Simulation summary

| Formula | Symmetry | System | Functional | Result | experiment |
|---|---|---|---|---|---|
| Cs2AgSbCl6 double perovskite | Fm-3m | - | GGA-PBEsol | volume 29 Å^3/atom | volume = 30.32 Å³/atom (213 K, diffraction) |
| Lu2Cu2HgSe5 | R3m | - | a calculation of effective masses (r2SCAN on HSE06's structure, without spin-orbit coupling) | m_h* along the lightest direction 0.673 m_e; m_h* along the heaviest direction 11.307 m_e; splitting between the top two valence bands at the VBM 0.00 eV | - |
| Al3Co | #123 | - | PET-OMat-S (machine-learned potential) | lowest q = 0 optical phonon frequency ν_opt (minus sign if imaginary) 70.27 cm⁻¹ | - |
| KCoO2 | P4/nmm | - | a Pourbaix diagram (r2SCAN+U, with tabulated energies of ions and oxides) | max. dissolved or volatilized atom fraction (O and H not counted, pH 0, E = 1.23 to 1.8 V) 100 %; volume ratio of oxygen-containing solid products to the parent phase at its least stable potential between 1.23 and 1.8 V at pH 0 0.0; worst-case Pourbaix instability (pH = 0, E = 1.23 to 1.8 V) 0.64 eV/atom | - |
| F6MnTl2 | #164 | - | GGA-PBE | crystal density 6.18 g/cc; energy above the convex hull of competing phases 8 meV atom⁻¹; atomization energy per atom 3.87 eV/atom | - |
| Ba3Ni4Sb6 | #12 | - | r2SCAN+rVV10 | E_form -0.7 eV/atom | - |
| Ga3AlN4 | P3m1 | at 20 GPa | GGA-PBEsol | calculated minimum vertical band gap 2.889 eV | Ga3AlN4 (alloy, P63mc): band gap = 3.95 eV (film, 106 nm, 300 K, spectroscopic ellipsometry) |
| Se3Sn2Te3Zn2 | #8 | nanosheet, 1 layer | PBE+D3(BJ) | cleavage energy E_cl 0.4 J/m^2 | - |
| Au3PdZn4 | #229 | - | r²SCAN | volume 15 Å^3/atom | - |
| CaMgSn2Sr2 | #11 | - | HSE | volume 32 Å^3/atom | - |
| B4Fe4Zn | #115 | - | r²SCAN | crystal density 7.03 g/cc; energy above the convex hull of competing phases 19 meV atom⁻¹; atomization energy per atom 5.20 eV/atom; density of states at the Fermi level 0.35 per eV per atom | - |
| Ag2MnTeO6 | P21/c | - | GGA-PBE | crystal density 7.10 g/cc; atomization energy per atom 3.73 eV/atom | - |